First-principles data

Formula; Symmetry; System; Method; Volume [Å³ per atom]; measured
GaBP₂; P3m1, #156; under uniaxial strain of +2% in the [11̄00] direction; DFT-r2SCAN; 16.0; -
ZnSe; P6422; -; DFT-HSE06; 20.9; ZnSe (F-43m): volume = 22.55 Å³/atom (diffraction)
beta-magnesium molybdate; -; under uniaxial strain of +1.5% in the [100] direction; SevenNet-l3i5 (machine-learned potential); 14.1; unstrained MgMoO4 (C2/m): volume = 13.23 Å³/atom (293 K, diffraction)
RhAg8; I4/mmm; -; PET-OMAD-S (machine-learned potential); 16.2; -